DFT results

Compound & Space group & System & Theory & Remark & Result & measured \\
\hline
BaYCuTe2Se & Cmcm & substitutional K on the Ba site, defect formation energy minimized over growth conditions & r²SCAN+rVV10 with HSE06 band edges & - & defect formation energy at the valence band maximum (q = 0) 0.67 eV; defect formation energy at the valence band maximum (q = -1) 0.70 eV & - \\
Ga4AlN5 & I-4m2 & - & PBEsol & - & lowest optical phonon frequency at Γ (imaginary shown as negative) 131.0 cm⁻¹; isotropic average of the lattice thermal conductivity tensor at room temperature 107.0 W/(m K); basal-plane (⊥ c) lattice thermal conductivity at room temperature 123.8 W/(m K); orientation-averaged phonon thermal conductivity at room temperature for isotopically pure material 120.1 W/(m K) & - \\
beta-gallium telluride & - & substitutional O on the Te site, defect formation energy minimized over growth conditions & r²SCAN+rVV10 with HSE06 band edges & - & defect formation energy at the valence band maximum (q = 0) 1.41 eV; defect formation energy at the valence band maximum (q = -1) 2.47 eV; defect formation energy at the valence band maximum (q = -2) 3.60 eV & - \\
AuAlS2 & Pccm & - & r²SCAN+rVV10 & - & shortest Al–S bond length 2.28 Å; shortest Au–S bond length 2.32 Å & - \\
CaGa6Al2 & Immm & - & r2SCAN & - & bare Drude plasma energy 5.53 eV; lowest principal unscreened plasma frequency 4.70 eV; energy of the lowest-lying plasmon 13.64 eV; localized surface plasmon resonance quality factor −ε1/ε2 at 633 nm 0.19; percentage of solar radiation absorbed by an opaque slab 30 %; visible light transmission (VLT) through a 10 nm film 10 % & - \\
PdCu2Au2 & Cmc21 & - & r2SCAN & - & ε2 at 3 eV excluding the intraband (Drude) term 9.6; ε2 at 5 eV excluding the intraband (Drude) term 4.5 & - \\
Y4GeTe4 & C2/m & Y vacancy, site 4i at 0.41 0 0.09, in the growth that favours it most & r²SCAN+rVV10 with HSE06 band edges & further charges may be stable & midgap formation energy 3.07 eV & - \\
YbPtSi & Pnma & - & r2SCAN & - & ε2 at 0.5 eV excluding the intraband (Drude) term 73; ε2 at 0.75 eV excluding the intraband (Drude) term 55; ε2 at 1 eV excluding the intraband (Drude) term 42; ε2 at 1.25 eV excluding the intraband (Drude) term 23; ε2 at 1.5 eV excluding the intraband (Drude) term 17; ε2 at 2 eV excluding the intraband (Drude) term 12 & - \\
Y2NiIn & P4/mmm & - & MACE-MPA-0 (machine-learned potential) & - & C44 35.26 GPa; VRH Poisson's ratio 0.293; polycrystalline longitudinal sound velocity 4.072 km/s; polycrystalline shear wave velocity 2.202 km/s; elastic Debye temperature θD 257.0 K & - \\
Ba4CaSb3O12 & Im-3m & - & r2SCAN & - & CIELAB lightness L* 37; CIELAB red-green coordinate a* -1; b* value -5; metric chroma C*ab 5 & - \\
Sc3Pd3Zn2 & P63/mcm & - & r2SCAN & - & ε′(633 nm) -8.3; imaginary dielectric function ε2(633 nm) 12 & - \\
Zr2Al & Cmcm & - & r2SCAN & - & volume-specific absorption cross-section σ_abs/V of a small sphere in H₂O (400–700 nm) 14 μm²/μm³; volume-specific absorption cross-section σ_abs/V of a small sphere in H₂O (700–1350 nm) 4.5 μm²/μm³ & - \\
Ba7ZrN6 & Pbcn & - & r2SCAN & - & cell volume per atom 23 Å³/atom & - \\
In5AlO4 & P4/nmm & - & r2SCAN & - & calculated density 6.12 g/cm³; energy relative to competing phases 174 meV per atom; crystal binding energy relative to isolated atoms 4.12 eV atom⁻¹; DOS(EF) 0.21 per eV per atom & - \\
arsenic triiodide & P-31m & - & HSE06 & - & theoretical band gap 2.5 eV & AsI3 (R-3): band gap 2.54 eV (single crystal, linear extrapolation to 0 K) \\
NaCrSi2O6 & C2/c & - & LAK & - & lattice parameter a 9.625 Å; cell length b 8.737 Å; cell parameter along the c axis 5.296 Å; angle β between lattice vectors a and c 107.89 degrees & a = 9.567, b = 8.695, c = 5.263 Å (10 K, neutron powder diffraction, on the paper's own axes) \\
Ti4Rh4InSb3 & P-43m & - & r2SCAN & - & bulk elastic modulus 147 GPa & - \\
InSbSe3 & Cmc21 & - & HSE06 + spin-orbit coupling & - & Seebeck coefficient α at room temperature without doping -219 uV/K; Seebeck coefficient α at 900 K without doping -69 uV/K & - \\
Zn2SeS & P-4m2 & - & r²SCAN shifted to the HSE06 gap & - & long-wavelength refractive index 2.37; ε∞ 5.64; refractive index at a wavelength of 589 nm 2.50; birefringence in the long-wavelength limit 0.003; refractive-index anisotropy at 589 nm 0.002; Abbe number 13 & - \\
Gd2SCl4 & C2/c & - & r2SCAN & - & bulk elastic modulus 51 GPa & - \\
CdZn3SeTe3 & Amm2 & - & LDA & - & effective mass of electrons 0.08 m0 & - \\
ZrMnSi2 & Immm & - & r2SCAN & - & R(450 nm) 47 %; R(550 nm) 49 %; R(633 nm) 50 %; R(650 nm) 50 % & - \\
LaAgAl2 & Cmcm & - & r2SCAN & - & maximum ρλ over the transport axes 23.9 ×10⁻¹⁶ Ω m² & - \\
D019 MgCd3 & - & - & r2SCAN & - & bare Drude plasma energy 6.78 eV; lowest principal unscreened plasma frequency 6.69 eV; energy of the lowest-lying plasmon 8.66 eV; localized surface plasmon resonance quality factor −ε1/ε2 at 633 nm 1.7; percentage of solar radiation absorbed by an opaque slab 14 %; visible light transmission (VLT) through a 10 nm film 15 % & - \\